Calculated properties

(010) Bi2FInO4 surface [C2/m], 8.5 Å thin film by HSE06 -> theoretical direct band gap 2.914 eV
(11-20) Ga3InP3Sb surface [P3m1], 10.1 Å thin film by r2SCAN -> theoretical direct band gap 1.263 eV
HfRuI6 [P-31m], +1.5% biaxial strain in the (0001) plane by HSE06+D3 -> theoretical direct band gap 2.668 eV, energy difference ΔE with respect to the unstrained lattice 0.447 meV per atom, average in-plane normal stress (+ tensile, − compressive) 0.167 GPa
Cs2KRhCl6 (cesium potassium rhodium chloride) [Fm-3m] by PBEsol -> theoretical direct band gap 1.650 eV
Br5Ga2IK2 [P1] by evGW0@r2SCAN -> theoretical direct band gap 2.681 eV
ClCs2F3Pd [Amm2] by HSE06 -> theoretical direct band gap 3.911 eV
BaMgBiF (barium magnesium bismuth fluoride) [P4/nmm], +2% isotropic strain within the (001) plane by HSE06 -> theoretical direct band gap 1.516 eV; vs experiment: unstrained BaMgBiF (LaOAgS-type (1111) tetragonal, P4/nmm): band gap = 0.9 eV (powder, diffuse reflectance)
S2SeTe2Zn5 [R3m], uniaxial [1-100] strain of +1% by GW (G₀W₀@PBEsol) -> theoretical direct band gap 1.165 eV
CH7P7O4 [Pc], 3 GPa by LDA -> theoretical direct band gap 1.158 eV
Ge4Mg2SSe3Te2 [Cm] by HSE06 -> theoretical direct band gap 0.639 eV
Ca2V2O7 [P-1] by r2SCAN -> theoretical direct band gap 3.266 eV; vs experiment: band gap = 2.67 eV (powder, UV-visible absorption edge)
Na2BePbP2 [P3m1] by MN12-SX -> theoretical direct band gap 1.407 eV
Mg7ZnO8 [Pmmm] by PBEsol+D3(BJ) -> theoretical direct band gap 4.077 eV
BAlAs2 [Pmm2], +3% biaxial strain in the (001) plane, other dimensions held by DD-RSH-CAM -> theoretical direct band gap 0.980 eV
ordered GaSb0.25As0.75 [P6_3mc], using the Ga4SbP3 cell parameters by MN15-L -> theoretical direct band gap 0.980 eV; vs experiment: GaSb0.25As0.75 (alloy, F-43m): band gap = 1.08 eV (film, 300 K, photoemission)
HfPtSi (hafnium platinum silicide) [F-43m], uniaxial [001] strain of +2% by MGGAC -> theoretical direct band gap 2.375 eV